formula	space group	system	functional	remark	result	lab value
tetragonal SrFe2C2	No. 139	-	r2SCAN	-	EFG tensor eigenvalue V_zz for Sr -8.56 ×10²¹ V/m²; Sr quadrupolar asymmetry parameter η_Q 0.00; Sr quadrupolar coupling magnitude 63.1 MHz; highest pure quadrupole resonance frequency of strontium 10.5 MHz; EFG tensor eigenvalue V_zz for Fe 5.25 ×10²¹ V/m²; Fe quadrupolar asymmetry parameter η_Q 0.00	-
orthorhombic Zn5Ga3	No. 65	-	r2SCAN	-	real part of the relative permittivity at 633 nm -35; dielectric loss factor ε″ at 633 nm wavelength 29	-
tetragonal CoAlRuCu	No. 139	-	HISS	-	net magnetic moment μ 0.67 μ_B/atom	-
ScMg2Au3	P4/mmm	-	r2SCAN	-	Fermi-level density of states 0.40 per eV per atom	-
Cu4AlGaS6	Cm	-	MACE-MPA-0 (machine-learned potential)	-	volume 18.6 Å³/atom	-
triclinic CaAs3	No. 2	-	r2SCAN	-	elastic modulus c44 28.4 GPa; elastic modulus c55 31.4 GPa; elastic modulus c66 29.6 GPa; elastic modulus c14 2.8 GPa; elastic modulus c15 -6.0 GPa; elastic modulus c16 -4.5 GPa	-
hexagonal LaPdZn	No. 189	-	r2SCAN	-	5d-projected electron count per La site in the occupied bands 2.4; occupied La 5d band center relative to the Fermi level -2.22 eV; 4f-projected electron count per La site in the occupied bands 0.2; occupied La 4f band center relative to the Fermi level -1.98 eV; 4d-projected electron count per Pd site in the occupied bands 9.3; occupied Pd 4d band center relative to the Fermi level -3.42 eV	-
hexagonal BaGeTeO6	No. 188	Ge_Te + Te_Ge antisite pair, charge: 0	r2SCAN	-	energy cost of swapping two nearby atoms 1.28 eV	-
tetragonal ordered Mg0.5Zn0.5Au	No. 119	-	r2SCAN	-	absorption cross section per particle volume (C_abs/V) for a small sphere immersed in water, 400 to 700 nm 13 μm²/μm³; absorption cross section per particle volume (C_abs/V) for a small sphere immersed in water, 700 to 1350 nm 2.4 μm²/μm³	-
CaNbO2N	Pmc21	electrons	r2SCAN+SOC	-	maximum power factor divided by relaxation time at room temperature 21 ×10¹⁰ W/(m K² s); maximum power factor divided by relaxation time at 600 K 47 ×10¹⁰ W/(m K² s); maximum power factor divided by relaxation time at 900 K 63 ×10¹⁰ W/(m K² s)	-
tetragonal Zn2SnSb2	No. 108	-	r2SCAN+rVV10	-	R at λ = 450 nm 63 %; R at λ = 550 nm 56 %; R at λ = 633 nm 57 %; R at λ = 650 nm 58 %	-
orthorhombic La2YSb3	No. 71	-	r2SCAN+rVV10	-	elastic modulus c44 22.5 GPa; elastic modulus c55 64.5 GPa; elastic modulus c66 22.9 GPa	-
tetragonal Nb6MoZn	No. 139	-	r2SCAN	-	absorption cross section per particle volume (C_abs/V) for a small sphere immersed in water, 400 to 700 nm 12 μm²/μm³; absorption cross section per particle volume (C_abs/V) for a small sphere immersed in water, 700 to 1350 nm 3.2 μm²/μm³	-
4H-SiC with a BeZrO3 overlayer	-	-	r2SCAN with hybrid band edges	a learned potential made the glass	VBO (barrier for holes) 2.18 eV	-
wurtzite cadmium(II) oxide	-	ε_[11-20] = -2%, uniaxial	PET-OMat-S (machine-learned potential)	-	volume 17.0 Å³/atom	unstrained CdO (Fm-3m): volume 12.94 Å³/atom (diffraction)
tetragonal ordered AlSb0.5As0.5	No. 122	n-type conduction	HSE06+SOC	-	maximum power factor divided by relaxation time at room temperature 9.4 ×10¹⁰ W/(m K² s); maximum power factor divided by relaxation time at 600 K 27 ×10¹⁰ W/(m K² s); maximum power factor divided by relaxation time at 900 K 57 ×10¹⁰ W/(m K² s)	-
orthorhombic beryllium chromite (BeCr2O4)	No. 62	-	HSE06	-	maximum absolute site-projected moment within Cr spheres 2.48 μ_B	ordered moment 1.6 μB (olivine, for Cr, Cr I site, neutron diffraction)
tetragonal SrCo2Sb2	No. 139	-	r2SCAN	-	plasma energy ħω_p 3.97 eV; rms Fermi velocity ⟨v_F²⟩^(1/2) 5.38 ×10⁵ m/s; ρ·λ 18.0 ×10⁻¹⁶ Ω m²; ω_p,min 3.75 eV; ħω_p (max) 4.39 eV; ρλ product along the best axis 16.0 ×10⁻¹⁶ Ω m²	-
trigonal AlGeP	No. 156	n-type conduction	r2SCAN+SOC	The undoped crystal's own electrons and holes change the coefficient by 10 μV/K or more up to 10¹⁸ per cm³ at 900 K, and the second set's often at heavier doping and lower temperature too. Those values hang on the gap, and on giving electrons and holes the same relaxation time. r2SCAN usually makes a gap too narrow. HSE06 gives these bands a gap of 1.20 eV	absolute Seebeck coefficient S(T = 300 K) at doping level N = 1e+18 cm⁻³ -521 uV/K; absolute Seebeck coefficient S(T = 300 K) at doping level N = 1e+19 cm⁻³ -324 uV/K; absolute Seebeck coefficient S(T = 300 K) at doping level N = 1e+20 cm⁻³ -146 uV/K; absolute Seebeck coefficient S(T = 300 K) at doping level N = 1e+21 cm⁻³ -45 uV/K	-
Ca2Pb	Pnma	B on Pb's site, in the growth that favours it most	r2SCAN with HSE06 band edges	-	formation energy E_f of the defect with charge 0 for a Fermi level at the top of the valence band 2.01 eV; formation energy E_f of the defect with charge -1 for a Fermi level at the top of the valence band 2.02 eV	-
tetragonal Sc5GeTe4	No. 87	-	PET-MAD-S 1.6 (machine-learned potential)	-	formation energy -1.30 eV/atom	-
monoclinic Pt3Bi2Se2	No. 12	-	r2SCAN	-	net magnetic moment μ 0.00 μ_B/atom	-
orthorhombic Ca2Pt5Be4	No. 69	-	r2SCAN	-	real part of the relative permittivity at 633 nm -10; dielectric loss factor ε″ at 633 nm wavelength 15	-
trigonal ordered Mg0.2Zn0.8Se	No. 156	vacant Se site, Wyck. 1a, frac. coords. 0 0 0.13, most defect-favoring growth limit	r2SCAN with HSE06 band edges	-	formation energy E_f of the defect with charge +2 for a Fermi level at the top of the valence band -0.74 eV	-